First-principles data

We ran r2SCAN+rVV10 on C11H11F3O4 (C2) and found that its electrons per atom (filled shells, F 2p) is 5.2 and its band centre from the valence band top (filled shells, F 2p) is -5.87 eV.

When Sr2Pd5Au12 (R-3m) is calculated with DFT (r2SCAN), the states at Fermi level with spin-orbit coupling is 0.31 per eV per atom.

When Ti4AuC2Bi (P-6m2) is calculated with DFT (r2SCAN), the volume is 14.8 Å³/atom.

When BeTe (F-43m) is measured, the highest zone-centre phonon is 461 cm⁻¹ (film, Raman scattering). We ran DFT (r2SCAN) on BeTe (F-43m) (-2.25% uniaxial strain along [110]) (remark: without LO-TO splitting) and found that its top optical phonon is 472 cm-1.

We ran r2SCAN+U+rVV10 on CsLaCo2Br8 (R-3) and found that its energy above hull is 75 meV/atom and its density is 4.29 g/cm³.

When Fe4O(PO4)2 (P21/c) is calculated with r2SCAN+U, the other spins edge below the valence band top is 0.43 eV and the other spins edge above the conduction band bottom is 0.05 eV.

When Mg3TiIr2 (Fd-3m) is calculated with DFT (r2SCAN), the calculated band gap is 0.00 eV.

We ran DD-RSH-CAM on N on O's site in Pb2NbO2(SeO3)2Cl (P21) (site 2a at 0.44 0.22 0.37) (remark: further charges may be stable) and found that its transition level above valence band (+3/+2) is 1.74 eV, its transition level below conduction band (+3/+2) is 2.91 eV, its transition level above valence band (+2/-1) is 1.99 eV and its transition level below conduction band (+2/-1) is 2.67 eV.

We ran r2SCAN + spin-orbit coupling on holes in cubic BaF2 (Fm-3m) (remark: The holes are so heavy that they may hop rather than move in bands, which the calculation assumes) and found that its Seebeck coefficient at 300 K (doping 1e+18 per cm³) is 883 μV/K, its Seebeck coefficient at 300 K (doping 1e+19 per cm³) is 684 μV/K, its Seebeck coefficient at 300 K (doping 1e+20 per cm³) is 486 μV/K and its Seebeck coefficient at 300 K (doping 1e+21 per cm³) is 287 μV/K.

When Cu2Ga2Se3S (C2) is calculated with DFT (LDA), the lowest optical phonon at the zone centre (negative if imaginary) is 69.74 cm⁻¹.

When V(SO4)2Cl (C2/m) is calculated with r2SCAN+rVV10, the calculated least direct gap is 0.68 eV.

We ran DFT (r2SCAN) on BaCaLa2Rh (P4/mmm) and found that its states at the Fermi level per eV per atom of its element (Ba 5d) is 0.98, its states at the Fermi level per eV per atom of its element (Ca 3d) is 0.46, its states at the Fermi level per eV per atom of its element (La 5d) is 0.87, its states at the Fermi level per eV per atom of its element (La 4f) is 0.085 and its states at the Fermi level per eV per atom of its element (Rh 4d) is 0.19.

We ran DFT (r2SCAN) on TiNiGe half-Heusler and found that its highest phonon frequency is 328 cm-1, its highest longitudinal phonon frequency at gamma is 328 cm-1, its mean phonon frequency is 224 cm-1, its Debye temperature of the mean phonon frequency is 430 K, its widest phonon gap is 0 cm-1 and its zero point energy is 41.7 meV/atom.

We ran DFT (r2SCAN) on Gd10S19 (P42/n) and found that its distance to the next valence band of its spin is 0.00 eV.

When KMgCl3·6H2O (C2/c) is calculated with DFT (r2SCAN), the quadrupole coupling size (Mg) is 0.988 MHz and the highest NQR line (Mg) is 0.287 MHz.

We ran DFT (r2SCAN) on KCuNpS3 (Cmcm) (elements: metals) (remark: another defect is cheaper) and found that its energy of the cheapest swap of two unlike atoms is 3.02 eV.

When orthorhombic palladium disulfide (T = 600 K) is calculated with r2SCAN+rVV10, the median speed (heat carriers along the best direction) is 2.9 km/s and the median lifetime (heat carriers along the best direction) is 11 ps.

When Cu2Si (P-62m) is calculated with r2SCAN+rVV10, the volume is 11.9 Å³/atom.

When Ca2RuH6 (Fm-3m) is calculated with HSE06+BSE, the refractive index at 589 nm with excitons is 2.224.

When C20H32Cl9In3P4 (P1) is calculated with r2SCAN+rVV10, the band centre from the valence band top (filled shells, H 1s) is -4.93 eV, the electrons per atom (filled shells, Cl 3p) is 5.5 and the band centre from the valence band top (filled shells, Cl 3p) is -1.89 eV.

When V_Se in K2ThSeS2 (C2/m) (in the growth limit that most favours this defect) is calculated with r2SCAN+rVV10 with HSE06 band edges (remark: further charges may be stable), the formation energy with Fermi level at valence band top (charge +2) is -3.29 eV, the formation energy with Fermi level at valence band top (charge +1) is -1.40 eV and the formation energy with Fermi level at valence band top (charge 0) is 1.61 eV.

When RbTbSnBr6 (P312) is calculated with hybrid DFT (HSE06) (remark: 4f levels left out), the calculated least direct gap is 4.21 eV, the calculated band gap with spin-orbit coupling is 3.98 eV and the calculated least direct gap with spin-orbit coupling is 3.98 eV.

When RbLaP4O12 (P21) is calculated with DFT (r2SCAN), the energy above hull is 0.0 meV/atom, the cohesive energy is 5.57 eV/atom and the density is 3.46 g/cm³.

When Sr2Cu2O5(110) surface (Pbam) (outermost layer O, subsurface Cu) is calculated with DFT (r2SCAN), the surface energy is 1.21 J/m2.